## Cd3STe2 [Imm2], ε_biax = -3% in the (001) plane, all other strains zero
SOGGA results
electron effective mass m*: 0.08 m_e

## CsVTe2 [C2/c]
LDA results
DOS within ~0.4 eV of EF: 0.876 states/eV per atom
spin polarization P close to the Fermi level: 28.36 %
maximum spin magnetic moment on a single atom: 1.421 Bohr magnetons

## CaAu2Al [Pnma], (100) surface, 3.7 Å film
HSE results
electron work function: 3.69 eV

## γ-Ge3N4 [Fd-3m]
PBE+D3 results
bulk modulus B: 225 GPa
experiment: bulk modulus 322 GPa (laser ultrasonics)

## La5NiZn2 [Pbam]
r²SCAN results
La 5d projected DOS at the Fermi level (states/eV per La atom): 0.89
La 4f projected DOS at the Fermi level (states/eV per La atom): 0.090
Ni 3d projected DOS at the Fermi level (states/eV per Ni atom): 0.16
Zn 3d projected DOS at the Fermi level (states/eV per Zn atom): 0.011

## beta-CuAlCl4
r²SCAN+rVV10 results
electron density-of-states effective mass: 0.41 m_e
effective density of states for electrons at T = 300 K: 6.6e+18 cm⁻³
energy separation to the next conduction band: 0.92 eV
hole eff. mass: 22 m_e
hole density-of-states effective mass: 14 m_e
effective density of states in the valence band at 300 K: 1.3e+21 cm⁻³

## BaYAuTeSe2 [Cmcm]
r²SCAN+rVV10 results
formation energy from the elements: -1.62 eV/atom

## Ti8IrSn2 [Immm]
r²SCAN results
electronic density of states at the Fermi level N(EF): 0.82 per eV per atom

## perovskite SrNbO2N
r²SCAN + SOC results
valence-band spin splitting Δv: 0.00 meV
valence-band spin-splitting constant: 0.00 eV Å
spin splitting of the conduction band: 0.00 meV
conduction-band spin-splitting coefficient α: 0.00 eV Å

## magnesium zinc oxide Mg7Zn5O12 [P4/mmm]
r²SCAN results
energy relative to the most stable decomposition products: 39 meV/atom

## (10-10) NaSm3SiS7 surface [P6_3], top layer a half-occupied layer of Na, then S, from the bulk band edges
r²SCAN results
remark: 4f levels left out
surface ionisation energy: 4.20 eV

## Cu2C3S3 [P-1]
r²SCAN + SOC results
remark: The undoped crystal's own electrons and holes change the coefficient by 10 μV/K or more up to 10²¹ per cm³ at 300 K, up to 10²¹ at 600 K and up to 10²¹ at 900 K, and the second set's often at heavier doping and lower temperature too. Those values, of which some even have their sign reversed, hang on the overlap, and on giving electrons and holes the same relaxation time. r2SCAN can close a real gap. HSE06 gives these bands no gap
carrier concentration n = p in the undoped material at 300 K: 5e+20 cm⁻³
carrier concentration n = p in the undoped material at 600 K: 5.9e+20 cm⁻³
carrier concentration n = p in the undoped material at 900 K: 7.5e+20 cm⁻³

## calcium zinc arsenide CaZn2As2 [P-3m1], temperature: 300 K
r²SCAN results
force from third-order IFCs as % of that from second-order IFCs at classical thermal displacements: 23
percentage contribution of four-phonon processes to the scattering of heat-carrying phonons: 8
coherence contribution to lattice thermal conductivity in percent: 3

## barium lutetium oxide BaLu2O4 [Cmcm]
HSE results
average volume per atom: 15.1 Å³/atom

## MnP3O9 [Cc]
r²SCAN+U results
average volume per atom: 13.9 Å³/atom
experiment: MnP3O9 (Pccn): volume 12.66 Å³/atom (diffraction)

## Mg4SnSe2Te3 [R3m]
r²SCAN results
remark: without LO-TO splitting
highest optical phonon frequency at Γ: 291 cm^-1

## Ca4MgSi2N6 [Fddd], V_Si center, in the growth limit that most favours this defect
r²SCAN with HSE06 band edges results
defect formation energy at the valence band maximum (q = -4): 12.58 eV

## sodium lead indium oxide Na3PbIn3O8 [R-3m]
r²SCAN shifted to the HSE06 gap results
ordinary index no at 589 nm (E ⊥ c): 1.99
refractive index nc at 589 nm: 1.88

## gallium niobium oxide GaNbO4 [Cmcm]
r²SCAN results
hole eff. mass (directional harmonic avg.): 1.334 m_e

## Sr2Sn [Pnma]
HSE06 + SOC results
Seebeck coefficient Sa of the undoped material at 300 K: 652 μV/K
Seebeck coefficient Sa of the undoped material at 600 K: 301 μV/K
Seebeck coefficient Sa of the undoped material at 900 K: 127 μV/K
Seebeck coefficient along b at zero doping and T = 300 K: -941 μV/K
Seebeck coefficient along b at zero doping and T = 600 K: -530 μV/K
Seebeck coefficient along b at zero doping and T = 900 K: -391 μV/K

## Na2MnGe2S6 [Cc]
r²SCAN results
energy above hull (E_hull): 1 meV/atom
atomisation energy per atom: 3.68 eV/atom
mass per unit volume: 2.79 g cm⁻³

## vanadium gallium nitride V3GaN [Cmcm], neutral v_N center, nitrogen chemical potential at its upper limit
r²SCAN results
formation enthalpy: 3.49 eV

## intermetallic Rb2LiAlBi2 [Ibam]
r²SCAN + SOC results
remark: The undoped crystal's own electrons and holes change the coefficient by 10 μV/K or more up to 10¹⁸ per cm³ at 600 K and up to 10¹⁹ at 900 K, and the second set's often at heavier doping and lower temperature too. Those values hang on the gap, and on giving electrons and holes the same relaxation time. r2SCAN usually makes a gap too narrow. HSE06 gives these bands a gap of 0.55 eV
σc/τ (undoped, 300 K): 4.2e-05 ×10¹⁸ per Ω m s
σc/τ (undoped, 600 K): 0.023 ×10¹⁸ per Ω m s
σc/τ (undoped, 900 K): 0.30 ×10¹⁸ per Ω m s

## barium copper cadmium sulfide Ba2Cu2Cd2S5 [C2/m]
r²SCAN results
Ba-projected mean phonon frequency: 83 cm^-1
Cu-projected mean phonon frequency: 109 cm^-1
Cd-projected mean phonon frequency: 97 cm^-1
S-projected mean phonon frequency: 222 cm^-1